HSE06 hybrid DFT gives PbSe [Cmcm] a computed direct band gap of 1.33 eV, a computed E_gap with SO coupling of 0.88 eV and a computed minimum direct band gap with spin-orbit coupling of 0.89 eV. When PbSe (phase not stated) is measured, the band gap is 0.27 eV (bulk). When PbSe (rocksalt, Fm-3m) is measured, the smallest direct gap is 0.29 eV (300 K, direct). HSE06 hybrid DFT gives CsEuSiS4 [P212121] a computed direct band gap of 1.10 eV. r²SCAN+rVV10 predicts that HgNpO8Te2 [C2/m] has a computed direct band gap of 1.50 eV and a computed E_gap with SO coupling of 1.13 eV. HSE06 hybrid DFT predicts that Na2CoPd2O6 [C2/m] has a computed direct band gap of 2.20 eV. HSE06 hybrid DFT gives MgCaB12 [P4/mmm] a computed direct band gap of 0.74 eV and a computed E_gap with SO coupling of 0.74 eV. G₀W₀@r²SCAN, plus r²SCAN's shift by spin-orbit coupling predicts that Tl2Hg3Se4 [C2/c] (on the r2SCAN+rVV10 structure) has a computed direct band gap of 1.97 eV. In experiments on Tl2Hg3Se4 (C2/c), the optical gap is 1.57 eV (at an unstated temperature). HSE06 hybrid DFT predicts that SnNa4KSb3 [P21/c] has a computed direct band gap of 1.11 eV, a computed E_gap with SO coupling of 0.71 eV and a computed minimum direct band gap with spin-orbit coupling of 1.02 eV. HSE06 hybrid DFT gives BeRb2GeSe4 [Fddd] a computed direct band gap of 2.80 eV and a computed E_gap with SO coupling of 2.72 eV. HSEsol gives BaEr2CuO5 [Pnma] (remark: 4f levels left out) a computed direct band gap of 3.69 eV. r²SCAN+rVV10 predicts that CaAgCsBr4 [P21/m] has a computed direct band gap of 3.70 eV. GW (G₀W₀@r²SCAN) predicts that PbK2P4O12 [I-4] has a computed direct band gap of 8.53 eV, a quasiparticle renormalization factor Z at the VBM of 0.82, a QP weight at the CBM of 0.86, a computed E_gap with SO coupling of 7.34 eV and a computed minimum direct band gap with spin-orbit coupling of 7.36 eV. PBE0 predicts that ZnEu2Ge2OS6 [P-421m] has a computed direct band gap of 2.74 eV. In experiments on it, the band gap is 2.35 eV (powder, diffuse reflectance).